Calculated properties

Q: What does r2SCAN give for LaPt3Si2 (space group C2/m)?
A: The formation energy from the elements is -1.04 eV/atom.

Q: What does r2SCAN give for Y₂Ru (space group I4/mcm)?
A: The formation energy from the elements is -0.30 eV/atom.

Q: What does HSE06 give for K₂NaH₂F (space group Cmcm) (remark: doubtful: it includes the strain energy of another functional's geometry)?
A: The formation energy from the elements is -1.05 eV/atom.

Q: What does rev-vdW-DF2 give for Sc2C (space group P-3m1)?
A: The formation energy from the elements is -0.49 eV/atom.

Task: estimate the r2SCAN+U result for Ca₂FePtO₆ (space group P2₁/c).
Answer: formation energy from the elements -2.04 eV/atom

Q: What does r2SCAN+rVV10 give for Ac₂BiScS₆ (space group P2₁/c)?
A: The formation energy from the elements is -1.96 eV/atom.

Q: What does r2SCAN give for La3Ga5GeO14 (space group P321)?
A: The formation energy from the elements is -2.64 eV/atom.

Q: What does r2SCAN give for Y₂PtCu (space group Pmn2₁)?
A: The formation energy from the elements is -0.84 eV/atom.

Task: estimate the r2SCAN+rVV10 result for ScSbO₄ (space group P4̄2₁m).
Answer: formation energy from the elements -2.61 eV/atom

Q: What does r2SCAN+rVV10 give for CsGaCl₃ (space group P1̄)?
A: The formation energy from the elements is -1.81 eV/atom.

In the lab, ZrN (Fm-3m) shows a formation enthalpy of -365.3 kJ/mol (fcc metal lattice, 298 K).
Task: estimate the MS2 result for rock salt ZrN.
Answer: formation energy from the elements -1.88 eV/atom

Task: estimate the r2SCAN result for MgFeCo2 (space group R-3m).
Answer: formation energy from the elements 0.06 eV/atom

Task: estimate the r2SCAN+rVV10 result for SrCa₂SnBr₈ (space group P2/m).
Answer: formation energy from the elements -1.93 eV/atom

Q: What does r2SCAN+rVV10 give for BaRhS2 (space group Cmcm)?
A: The formation energy from the elements is -1.41 eV/atom.

Q: What does r2SCAN give for TiTaN (space group P3m1)?
A: The formation energy from the elements is -1.27 eV/atom.

Q: What does r2SCAN+rVV10 give for Zr₂CoNiSb₂ (space group I4̄2d)?
A: The formation energy from the elements is -0.74 eV/atom.

Q: What does PBEsol give for HfV2NiSi2 (space group R-3m)?
A: The formation energy from the elements is -0.09 eV/atom.

Task: estimate the HSE06 result for Pt₂Au₃ (space group I4/mmm).
Answer: formation energy from the elements 0.03 eV/atom

Measurements on NaO2 (Fm-3m) find a formation enthalpy of -260.2 kJ/mol (298 K).
Q: What does r2SCAN give for NaO₂ (space group Pnnm)?
A: The formation energy from the elements is -0.86 eV/atom.

Q: What does r2SCAN give for BaMgZnO₃ (space group Cmcm)?
A: The formation energy from the elements is -2.42 eV/atom.

Measurements on GdFeO3 (Pnma) find a formation enthalpy of -1360 kJ/mol (298.15 K, solid-state electrochemical cells and DSC).
Q: What does r2SCAN+rVV10 give for GdFeO₃ (space group Pnma)?
A: The formation energy from the elements is -2.82 eV/atom.

When IrSi (Pnma) is measured, the formation enthalpy is -133.89 kJ/mol.
Q: What does PBEsol give for IrSi (space group P6₃/mmc)?
A: The formation energy from the elements is -0.54 eV/atom.

Q: What does r2SCAN give for CdHgZn2Se4 (space group R3m)?
A: The formation energy from the elements is -0.65 eV/atom.

Q: What does r2SCAN give for MgZrPtCu (space group F4̄3m)?
A: The formation energy from the elements is -0.65 eV/atom.

Q: What does r2SCAN give for Ba₂HCl₂F (space group P4/nmm)?
A: The formation energy from the elements is -2.75 eV/atom.

Q: What does r2SCAN give for SrPt₂ZnAl (space group I4̄m2)?
A: The formation energy from the elements is -0.90 eV/atom.

In experiments on InBr (Cmcm), the formation enthalpy is -175.3 kJ/mol (298 K).
Task: estimate the LDA result for InBr (space group Cmcm).
Answer: formation energy from the elements -0.61 eV/atom

Task: estimate the r2SCAN+D3(BJ)-ATM result for RbCa₂TaO₅ (space group Immm) (remark: doubtful: it includes the strain energy of another functional's geometry).
Answer: formation energy from the elements -3.08 eV/atom

Task: estimate the r2SCAN+U+rVV10 result for TiO(NO₃)₂ (space group I2₁2₁2₁).
Answer: formation energy from the elements -1.11 eV/atom

Task: estimate the r2SCAN result for NiPt₄Cu (space group P4/mmm).
Answer: formation energy from the elements -0.12 eV/atom

Task: estimate the r2SCAN result for Y₂MgIr₄Ga₃ (space group P4̄m2).
Answer: formation energy from the elements -0.75 eV/atom

Task: estimate the OFR2 result for Ni₃PdInBi (space group P6̄m2) (remark: doubtful: it includes the strain energy of another functional's geometry).
Answer: formation energy from the elements 0.08 eV/atom